First-principles data

r²SCAN gives Hf5CuSb3 (space group P63/mcm) a bulk modulus B_0 of 133 GPa.

HSE06 gives hexagonal pentatitanium trisilicide a bulk modulus B_0 of 157 GPa. When it is measured, the bulk modulus is 140 GPa (single crystal, Hill average of elastic constants measured by resonance).

r²SCAN predicts that IrTiO4 (space group Cmmm) has a bulk modulus B_0 of 264 GPa.

PBEsol+U gives BaCaOS (space group P63mc) a bulk modulus B_0 of 53 GPa.